Computed values

- K3Ni2F7 (I4/mmm): r²SCAN+U formation energy from the elements -2.7 eV/atom
- CsLiNpTe3 (Cmcm, #63): r²SCAN+rVV10 formation energy from the elements -1.3 eV/atom
- Ca$_{10}$Ti$_9$H$_4$O$_{26}$ (Pm): r²SCANh formation energy from the elements -3.1 eV/atom
- MgPt$_5$Te (P4/mmm): r²SCAN formation energy from the elements -0.4 eV/atom
- TiNbNi (Fddd): r²SCAN formation energy from the elements -0.2 eV/atom
- SmAuGe (P6$_3$mc): r²SCAN formation energy from the elements -0.9 eV/atom
- Ga2Te5 (I4/m): r²SCAN+rVV10 formation energy from the elements -0.3 eV/atom
- ordered Cd$_{0.5}$Zn$_{0.5}$O (Cmc2$_1$): r²SCAN formation energy from the elements -1.4 eV/atom
- ordered CaHf$_{0.5}$Zr$_{0.5}$Sb$_2$ (P2/m): HSE06 formation energy from the elements -0.9 eV/atom
- MoPtZn (P4mm): MS1 formation energy from the elements -0.3 eV/atom
- AlB$_3$P$_3$As (Pm): PET-OMAD-S (machine-learned potential) formation energy from the elements -0.2 eV/atom
- Li2ZnGeS2Se2 (C2): HSE06 (remark: doubtful: it includes the strain energy of another functional's geometry) formation energy from the elements -0.9 eV/atom
- Sc$_2$TiCo$_5$B$_2$ (P4/mbm): r²SCAN formation energy from the elements -0.5 eV/atom
- Nb2Pt3 (Immm): LDA (remark: doubtful: it includes the strain energy of another functional's geometry) formation energy from the elements -0.7 eV/atom
- GeS$_2$ (P4$_2$/nmc): r²SCAN+rVV10 formation energy from the elements -0.4 eV/atom [observed: GeS2 (P21/c): formation enthalpy = -125 kJ/mol, or -0.431 eV per atom (at 298 K, by fluorine bomb calorimetry)]
- Y$_2$Nb$_4$Ga$_3$C$_3$ (C2/c): r²SCAN formation energy from the elements -0.7 eV/atom
- Zr$_3$PdZn$_2$ (P4/mmm): GGA-PBEsol formation energy from the elements -0.4 eV/atom
- Na6CdF8 (Fm-3m): r²SCAN formation energy from the elements -2.8 eV/atom
- Cs$_2$AgYbBr$_6$ (Fm-3m): r²SCAN+rVV10 formation energy from the elements -1.7 eV/atom
- BaCaBiBr (R-3m): GGA-PBEsol formation energy from the elements -1.5 eV/atom
- Hf$_2$Ni$_2$Sn (P4$_2$/mnm): r²SCAN formation energy from the elements -0.6 eV/atom
- Zn2Ti2SnO8 (C2/m): SevenNet-0 (machine-learned potential) formation energy from the elements -2.2 eV/atom
- SrNiCuGa (R3m): r²SCAN formation energy from the elements -0.3 eV/atom
- BaLi$_4$As$_2$ (R-3m): LDA formation energy from the elements -0.9 eV/atom
- (NH$_3$OH)$_2$SiF$_6$·2H$_2$O (C2/c): r²SCAN+rVV10 formation energy from the elements -1.5 eV/atom
- CoNi (P4/nmm): HSE06 (remark: doubtful: it includes the strain energy of another functional's geometry) formation energy from the elements 0.0 eV/atom
- Li$_3$Ga$_{14}$ (R3m): r²SCAN+rVV10 formation energy from the elements -0.2 eV/atom
- Sr$_3$CrN$_4$ (Pnma): r²SCAN formation energy from the elements -1.0 eV/atom
- Y$_2$MoN$_3$ (Pnma): r²SCAN formation energy from the elements -1.5 eV/atom
- CoNiAl$_2$ (P4/mmm): SevenNet-0 (machine-learned potential) formation energy from the elements -0.7 eV/atom
- K$_6$OSe$_2$ (P-3m1): LAK formation energy from the elements -1.2 eV/atom
- Na$_3$Bi$_2$PuS$_6$ (C2/m): r²SCAN formation energy from the elements -1.2 eV/atom